DFT results

formula  symmetry  case  measured  functional  volume [Å³ per atom]
CaCO<sub>3</sub> (calcium carbonate)  P6<sub>3</sub>/mmc  -  CaCO3 (R-3c): volume = 12.25 Å³/atom (295 K, diffraction)  r2SCAN meta-GGA  14.8
beta-molybdenum digermanide  -  -  MoGe2 (Pnma): volume = 15.65 Å³/atom (diffraction)  SevenNet-0 (machine-learned potential)  15.4
Cs<sub>2</sub>LiNpI<sub>6</sub>  R-3m  -  -  r2SCAN+U  45.4
Pu2Cl3F  C2/m  -  -  r2SCAN+rVV10  24.6
SrCo<sub>4</sub>P<sub>3</sub>  P4/mmm  -  -  PET-OMat-S (machine-learned potential)  14.5
Ir<sub>2</sub>Ni  C2/m  -  -  r2SCAN meta-GGA  13.3
Cs<sub>2</sub>ZrCl<sub>4</sub>Br<sub>2</sub>  C2/m  -  -  PET-OMAD-S (machine-learned potential)  31.7
Rb<sub>3</sub>NbSeTe<sub>3</sub>  R3m  -  -  DFT (PBEsol)  40.0
La<sub>2</sub>YO<sub>2</sub>  I4/mmm  ε_[100] = +3.6%, uniaxial  -  PET-MAD-S 1.6 (machine-learned potential)  28.5
TiPdSi  F-43m  -  -  PET-OMAD-S (machine-learned potential)  16.4
TaAl  Cmcm  -  -  PET-MAD-S 1.6 (machine-learned potential)  16.4
Ba<sub>3</sub>TiO<sub>5</sub>  I4/mcm  -  -  r2SCAN0  17.5
Pd<sub>2</sub>GeSb  Pmc2<sub>1</sub>  -  -  r2SCAN meta-GGA  18.5
NaCuMnTeSe  P3m1  superlattice, 2/2 stacking  -  SevenNet-0 (machine-learned potential)  23.8
Y<sub>2</sub>Ni<sub>2</sub>Si  Immm  -  -  DFT (PBEsol)  17.3
delafossite CuCoO2  R-3m  -  volume = 10.05 Å³/atom (diffraction)  PET-OMAD-S (machine-learned potential)  9.6
Sr<sub>3</sub>ZnON<sub>2</sub>  P4/mmm  -  -  r2SCAN meta-GGA  18.4
SiO<sub>2</sub> (silicon(IV) oxide)  P6<sub>3</sub>22  -  SiO2 (P3221): volume = 13.03 Å³/atom (diffraction)  WC  15.1
Y4Ru3Pd  P4/mmm  -  -  r2SCAN meta-GGA  20.0
ZrRuCoSi<sub>2</sub>  I-4m2  -  -  r2SCAN-L  14.5
FePt2Cd  I4/mmm  -  -  r2SCAN meta-GGA  15.5
Ta<sub>3</sub>Cr<sub>2</sub>Ru  P4/mmm  -  -  r2SCAN meta-GGA  15.0
Rb<sub>2</sub>KNpO<sub>4</sub>  C2/m  -  -  r2SCAN meta-GGA  18.4
ordered Hf<sub>0.8</sub>Zr<sub>0.2</sub>S<sub>1.8</sub>Te<sub>0.2</sub>  P3m1  ε_[11-20] = -1.5%, uniaxial  -  rVV10  23.3
Nb<sub>9</sub>AsO<sub>25</sub>  P4/n  ε_[110] = -1.5%, uniaxial  -  PET-MAD-S 1.6 (machine-learned potential)  13.4
ordered Hg<sub>0.75</sub>Zn<sub>0.25</sub>Te  Fmm2  -  -  Stillinger-Weber (force field)  32.3
Ga<sub>3</sub>NAs<sub>2</sub>  P3m1  -  -  MACE-MPA-0 (machine-learned potential)  19.5
EuZrSe<sub>3</sub>  Pnma  -  volume = 24.99 Å³/atom (diffraction)  r2SCAN meta-GGA  25.4
ZrGeMoO6  P42nm  -  -  r2SCAN+U  11.2
C<sub>14</sub>H<sub>18</sub>Br<sub>2</sub>I<sub>2</sub>N<sub>2</sub>  P-1  -  volume = 12.17 Å³/atom (120 K, diffraction)  DFT-LDA  11.2
La<sub>6</sub>YCd  Fm-3m  -  -  r2SCAN meta-GGA  34.2
Cs<sub>2</sub>Rh<sub>2</sub>NiS<sub>4</sub>  Cmme  -  -  HSE06 hybrid DFT  25.7